Simulation summary

cubic Co₂InGe (space group Fm3̄m) was studied in LDA, where its magnetization M equals 0.31 Bohr magnetons per atom. The (21-30) surface of wurtzite CuI (space group P63mc) (ending in CuI over CuI, from the bulk band edges) was studied in HSE06, where its surface ionization energy equals 5.77 eV. Experiment gives CuI (F-43m) a surface ionisation energy of 6 eV (photoemission threshold). monoclinic Tl₃YbCl₆ (space group P2₁/c) was studied in r²SCAN+rVV10, where its mean Tl Bader volume equals 30.7 Å3, its mean Yb Bader volume equals 13.7 Å3 and its mean Cl Bader volume equals 32.0 Å3. Within r2SCAN, CaV2O6 (space group C2/c) is found to have an optical dielectric constant of 3.33, an ionic part of the relative permittivity of 4.10, a real part of the refractive index of 1.82, a double refraction of 0.220, a sub-gap reflectivity R of 0.085 and a clamped-ion polarisability of 15.0 Å³ per formula unit. Sr3As4 (space group Fdd2) was studied in r2SCAN, where its magnetization M equals 0.00 Bohr magnetons per atom. tetragonal BiScTaO₆ (space group P4₂nm) was studied in r2SCAN, where its partial DOS of Bi 6s states at EF per eV and Bi atom equals 0.43, its partial DOS of Bi 6p states at EF per eV and Bi atom equals 0.018, its partial DOS of Sc 3d states at EF per eV and Sc atom equals 0.053, its partial DOS of Ta 5d states at EF per eV and Ta atom equals 0.14 and its partial DOS of O 2p states at EF per eV and O atom equals 0.17. CuPtSe4 (space group C2/m) was studied in r²SCAN+rVV10, where its principal EFG component Vzz at the Cu site equals -1.59 ×10²¹ V/m², its Cu-site field-gradient asymmetry parameter equals 0.37, its unsigned quadrupole coupling constant (QCC) of Cu equals 8.46 MHz and its highest-frequency Cu NQR line equals 4.32 MHz. Within r²SCAN+U, triclinic MnV(PO₄)₂F₂ (space group P1̄) is found to have a me* of 2.10 m_e. Within r2SCAN, monoclinic Cu₂Au₆In (space group C2/m) is found to have a principal EFG component Vzz at the Cu site of 0.99 ×10²¹ V/m², a Cu-site field-gradient asymmetry parameter of 0.54, an unsigned quadrupole coupling constant (QCC) of Cu of 5.25 MHz, a highest-frequency Cu NQR line of 2.75 MHz, a principal EFG component Vzz at the In site of 4.61 ×10²¹ V/m² and an In-site field-gradient asymmetry parameter of 0.99. cubic MgCr₂Se₄ (space group Fd3̄m) was studied in r²SCAN+rVV10, where its G-modulus equals 28 GPa and its elastic modulus equals 76 GPa. Within HSE06, Mn2HfTaO8 (space group Cmmm) is found to have a maximum absolute site-projected moment within Mn spheres of 3.09 μB. Within HSE06, orthorhombic titanium disulfide (space group Pca2₁) is found to have a calculated direct gap Eg,dir of 1.255 eV. Within HSE06, hexagonal GdTa₇O₁₉ (space group P6̄c2) is found to have a calculated Eg^dir of 4.80 eV and a calculated band-gap energy (incl. SOC) of 4.64 eV. Within r2SCAN, tetragonal CaCu₂Ga₂ (space group I4/mmm) is found to have a ρλ figure of merit along the worst transport axis of 10.1 ×10⁻¹⁶ Ω m². Ba on Rb's site in rock-salt RbH (space group Fm-3m) (in equilibrium with the phases into which the crystal would decompose) was studied in r²SCAN+rVV10 with HSE06 band edges (remark: further charges may be stable), where its formation energy (EF = Eg/2) equals -0.20 eV. tetragonal LiAuAl₂S₄ (space group I4̄) was studied in r2SCAN, where its lowest optical-branch frequency at the BZ center (negative for an imaginary mode) equals 18.75 cm^-1, its average high-frequency dielectric constant equals 5.269, its directionally averaged long-wavelength refractive index equals 2.295 and its extraordinary minus ordinary refractive index equals -0.074. Within r²SCAN + SOC, p-type carriers in orthorhombic Cd₂ZnS₃ (space group Imm2) is found to have a S (300 K, doping 1e+18 cm⁻³) of 543 μV K⁻¹, a S (300 K, doping 1e+19 cm⁻³) of 351 μV K⁻¹, a S (300 K, doping 1e+20 cm⁻³) of 189 μV K⁻¹ and a S (300 K, doping 1e+21 cm⁻³) of 72 μV K⁻¹. tetragonal Sc₂Ru₅GaB₂ (space group P4/mbm) was studied in r2SCAN, where its occupation n_3d per Sc atom equals 1.7, its occupied Sc 3d band center relative to the Fermi level equals -2.20 eV, its occupation n_4d per Ru atom equals 7.3, its occupied Ru 4d band center relative to the Fermi level equals -2.36 eV, its occupation n_4s per Ga atom equals 1.1 and its occupied Ga 4s band center relative to the Fermi level equals -7.08 eV. Within rVV10, Mn2F3I (space group Cm) (remark: not the ground state; without LO-TO splitting) is found to have a highest phonon wavenumber at q = 0 (without LO–TO splitting) of 457 cm^-1. hexagonal molybdenum trioxide (space group P6₃) was studied in DD-r²SCANH, where its calculated band gap Eg equals 4.09 eV. As measured, MoO3 (Pnma) has a band gap of 2.8 eV (powder, diffuse reflectance). Within optB88-vdW, tetragonal MgYSn₂ (space group P4/mmm) is found to have an electronic density of states near the Fermi level (within about 0.2 eV) of 0.469 states/eV per atom and a Fermi-surface average of vF of 7.259 10⁵ m/s. orthorhombic Zr₄AlN₂ (space group Cmcm) was studied in linear response in r²SCAN, where its electron-phonon coupling strength equals 0.39. orthorhombic Ba₂Pd₂Bi₃ (space group Cmcm) was studied in r²SCAN+rVV10, where its absorption cross section per unit volume of a small sphere in water from 400 to 700 nm equals 18 μm²/μm³ and its absorption cross section per unit volume of a small sphere in water from 700 to 1350 nm equals 7.0 μm²/μm³. Fd-3m CoAl2O4(100) on F-43m BN(100) was studied in r²SCAN+rVV10, where its interface separation energy equals 4.18 J/m², its minimum interfacial distance equals 1.47 Å and its interface dipole Δ equals -2.41 eV.